Computed values

1. La₃RhS₂ (I4/mmm): PBEsol+DMFT γel 10.860 mJ/(mol K²)
2. ScPd₂Si₃ (C2/m): r²SCAN energy above the convex hull 71 meV per atom, E_coh 5.00 eV atom⁻¹, density of states at the Fermi level 0.44 per eV per atom, bare linear specific-heat coefficient γb 6.18 mJ/(mol K²), density ρ 5.80 g/cc
3. Sr3CaPt2 (C2/m): r²SCAN energy above the convex hull 22 meV per atom, E_coh 3.86 eV atom⁻¹, density of states at the Fermi level 0.33 per eV per atom, bare linear specific-heat coefficient γb 4.74 mJ/(mol K²), density ρ 5.54 g/cc, formation energy E_f calculated with spin–orbit coupling (SOC) -0.678 eV atom⁻¹
4. half-Heusler DyPtSb: r²SCAN S_vib(50 K) 16.8 J/(mol K), S_vib(100 K) 49.5 J/(mol K), S_vib(200 K) 94.8 J/(mol K), S_vib(298 K) 123.6 J/(mol K), S_vib(600 K) 174.9 J/(mol K), S_vib(1000 K) 213.0 J/(mol K)
5. amorphous Ni₅₄Si₃₄B₁₂: r²SCAN (remark: a learned potential made the glass) vibrational entropy at room temperature 2.96 k_B per atom, ZPVE 49.9 meV per atom
6. orthorhombic RuB₂, +0.5% biaxial strain parallel to (100): PBEsol+DMFT γel 1.452 mJ/(mol K²) [experimental value: RuB2 (Pmmn): Sommerfeld coefficient 1.65 mJ/(mol K²) (from 0.085 to 3 K, from the heat capacity, on a polycrystal)]
7. amorphous Ge₁₂Si₃₀Te₅₈: r²SCAN+rVV10 (remark: a learned potential made the glass) vibrational entropy at room temperature 4.85 k_B per atom, ZPVE 31.0 meV per atom
8. LaNiZn (C2/m): r²SCAN energy above the convex hull 0.0 meV per atom, E_coh 3.71 eV atom⁻¹, density of states at the Fermi level 0.62 per eV per atom, bare linear specific-heat coefficient γb 4.35 mJ/(mol K²), density ρ 7.31 g/cc
9. Ca₁₆BiSi₇O₃₁F (Cm): r²SCAN, harmonic, at constant volume constant-volume heat capacity at 298 K (r2SCAN, harmonic approximation) 1025 J/(mol K)
10. LaNi2SbP (P4/nmm): r²SCAN energy above the convex hull 53 meV per atom, E_coh 4.74 eV atom⁻¹, density of states at the Fermi level 0.39 per eV per atom, bare linear specific-heat coefficient γb 4.65 mJ/(mol K²), density ρ 7.57 g/cc, formation energy E_f calculated with spin–orbit coupling (SOC) -0.908 eV atom⁻¹
11. Ti₃Ga (Pm3̄n): PBEsol softest optical mode frequency at q = 0 (negative if unstable) 141.5 cm⁻¹, average linear CTE at room temperature 9.857 ppm/K, heat-capacity-weighted average of the mode Grüneisen parameters at room temperature 1.467, molar heat capacity at constant pressure and 300 K 97.56 J/(mol K), entropy at 298.15 K 120.28 J/(mol K)
12. SrCuCrS3 (P21/m): r²SCAN S_vib(50 K) 15.6 J/(mol K), S_vib(100 K) 54.0 J/(mol K), S_vib(200 K) 126.6 J/(mol K), S_vib(298 K) 178.8 J/(mol K), S_vib(600 K) 278.4 J/(mol K), S_vib(1000 K) 354.0 J/(mol K)
13. V₃Cr₃Si₂ (R32): r²SCAN energy above the convex hull 5 meV per atom, E_coh 4.62 eV atom⁻¹, density of states at the Fermi level 0.43 per eV per atom, bare linear specific-heat coefficient γb 8.00 mJ/(mol K²), density ρ 6.35 g/cc
14. CdI2-type PdTe₂: PBEsol+DMFT γel 3.723 mJ/(mol K²) [experimental value: Sommerfeld coefficient 6 mJ/(mol K²) (from 0.4 to 3 K, from the normal state's heat capacity, on a single crystal)]
15. O3-KCrS₂: r²SCAN CV,m at 50 K 16.8 J/(mol K), CV,m at 100 K 49.6 J/(mol K), CV,m at 200 K 81.2 J/(mol K), CV,m at 298 K 90.4 J/(mol K), CV,m at 600 K 97.2 J/(mol K), CV,m at 1000 K 98.8 J/(mol K)
16. Ta₅Ru (Cmmm): PBEsol+DMFT γel 11.094 mJ/(mol K²)
17. Y₃PdPt₈ (R3m): r²SCAN energy above the convex hull 33 meV per atom, E_coh 6.17 eV atom⁻¹, density of states at the Fermi level 0.76 per eV per atom, bare linear specific-heat coefficient γb 21.6 mJ/(mol K²), density ρ 14.75 g/cc, formation energy E_f calculated with spin–orbit coupling (SOC) -0.991 eV atom⁻¹
18. HfMnSi (Pnma): r²SCAN S_vib(50 K) 5.4 J/(mol K), S_vib(100 K) 22.5 J/(mol K), S_vib(200 K) 56.1 J/(mol K), S_vib(298 K) 81.3 J/(mol K), S_vib(600 K) 130.5 J/(mol K), S_vib(1000 K) 168.0 J/(mol K)
19. Mg₂NiN₂ (C2/m), (001) in-plane biaxial strain of +3%, no out-of-plane cell relaxation: PBEsol+DMFT γel 0.330 mJ/(mol K²)
20. CdAlSbS (R3m): PET-OMAD-S (machine-learned potential) softest optical mode frequency at q = 0 (negative if unstable) 44.51 cm⁻¹, average linear CTE at room temperature 7.002 ppm/K, CTE perpendicular to c at room temperature 9.254 ppm/K, c-axis coefficient of thermal expansion (CTE) at room temperature 2.499 ppm/K, heat-capacity-weighted average of the mode Grüneisen parameters at room temperature 0.773, molar heat capacity at constant pressure and 300 K 92.08 J/(mol K)
21. CuMn₅Se₈ (F4̄3m): r²SCAN energy above the convex hull 17 meV per atom, E_coh 3.60 eV atom⁻¹, density of states at the Fermi level 0.38 per eV per atom, bare linear specific-heat coefficient γb 12.6 mJ/(mol K²), density ρ 5.38 g/cc
22. Ag₂MnInS₄ (I4̄): r²SCAN S_vib(50 K) 54.4 J/(mol K), S_vib(100 K) 120.8 J/(mol K), S_vib(200 K) 223.2 J/(mol K), S_vib(298 K) 295.2 J/(mol K), S_vib(600 K) 428.8 J/(mol K), S_vib(1000 K) 529.6 J/(mol K)
23. TaWS₄ (Cmm2): r²SCAN+rVV10 energy above the convex hull 17 meV per atom, E_coh 5.89 eV atom⁻¹, density of states at the Fermi level 0.33 per eV per atom, bare linear specific-heat coefficient γb 4.68 mJ/(mol K²), density ρ 7.20 g/cc, formation energy E_f calculated with spin–orbit coupling (SOC) -1.034 eV atom⁻¹
24. La₂Pd₃CuGa₄ (P4̄m2): PBEsol+DMFT γel 15.36 mJ/(mol K²)